DFT results

- MgAg5Zn2Ga (Cmc21): r2SCAN electrons per atom (filled shells, Ga 4p) 2.7, band centre from the Fermi level (filled shells, Ga 4p) -3.32 eV
- Mg2Au9Zn (P4/mmm), neutral magnesium vacancy, 24-atom supercell, referenced to the pure elements: PET-MAD-S 1.6 (machine-learned potential) formation energy 1.78 eV
- InGa3Se4 (P63mc), at 300 K: r2SCAN+rVV10 cubic forces at classical thermal displacements percent of harmonic 18, four phonon percent of heat carrying phonons scattering 11, tunnelling percent of conductivity 0.00
- Ba5As2O2 (Fmmm): r2SCAN+rVV10 electrons per atom (filled shells, Ba 5p) 5.9, band centre from the valence band top (filled shells, Ba 5p) -12.96 eV, electrons per atom (filled shells, As 4s) 1.8, band centre from the valence band top (filled shells, As 4s) -8.82 eV, electrons per atom (filled shells, As 4p) 4.8, band centre from the valence band top (filled shells, As 4p) -0.86 eV
- Rb2CaZnF6 (Fm-3m), at the lattice parameters of Rb2CaCdF6: WC calculated band gap 5.23 eV
- Sn4Sb2TeSe (Fmm2): r2SCAN+rVV10 nearest neighbours (Sn–Se) 2.81 Å, nearest neighbours (Sn–Sb) 3.04 Å, nearest neighbours (Sn–Te) 3.05 Å
- YAG (YAG): r2SCAN, at 300 K with vibrations volume 10.9 Å³/atom; vs experiment: volume 10.80 Å³/atom (293 K, diffraction)
- glassy silver-gallium-selenium (14 at.% Ag, 6 at.% Ga and 80 at.% Se): r2SCAN with HSE06's shift (remark: a learned potential made the glass; this method failed a lab check: Tauc gap, between like materials) calculated Tauc gap 0.914 eV
- CsRb3In2Br6 (C2/m): r2SCAN+rVV10 field gradient Vzz (Cs) -2.00 ×10²¹ V/m², field gradient's asymmetry (Cs) 0.25, quadrupole coupling size (Cs) 0.166 MHz, highest NQR line (Cs) 0.035 MHz, field gradient Vzz (In) -0.60 ×10²¹ V/m², field gradient's asymmetry (In) 0.52
- CsSrBiBr6 (P-31c), at the lattice parameters of CsCaBiBr6: r2SCAN hole mass (harmonic mean over directions) 5.311 m_e
- KZnScF6 (Imma): r2SCAN energy above hull 59 meV/atom, cohesive energy 4.71 eV/atom, density 2.93 g/cm³
- Os (0001)/single-layer α-In2Se3 (tetrahedral In down) junction: r2SCAN+rVV10 with HSE06 band edges (remark: the sheet didn't stay whole; this method failed a lab check: a barrier's change between two contacts, against spectra) electron barrier 0.008 eV, hole barrier 1.53 eV
- Cs5BrCl4 (I4/m): r2SCAN+rVV10 shifted to the HSE06 gap onset of direct absorption at 1 per μm 5.98 eV, calculated onset above band gap 0.21 eV, onset of direct absorption at 10 per μm 6.51 eV, direct absorption at 589 nm 0.00 per μm, efficiency of an ideal solar cell 0.5 μm thick by direct absorption 0.0 %
- BaSrAl4O8 (Imm2), at 600 K: r2SCAN cubic forces at classical thermal displacements percent of harmonic 21, four phonon percent of heat carrying phonons scattering 15, tunnelling percent of conductivity 28
- RbNaS (P-6m2): PBEsol lowest optical phonon at the zone centre (negative if imaginary) 62.98 cm⁻¹
- Ba4O3F2 (C2/m), electron transport: r2SCAN + spin-orbit coupling Seebeck coefficient at 900 K (doping 1e+18 per cm³) -658 μV/K, Seebeck coefficient at 900 K (doping 1e+19 per cm³) -460 μV/K, Seebeck coefficient at 900 K (doping 1e+20 per cm³) -264 μV/K, Seebeck coefficient at 900 K (doping 1e+21 per cm³) -85 μV/K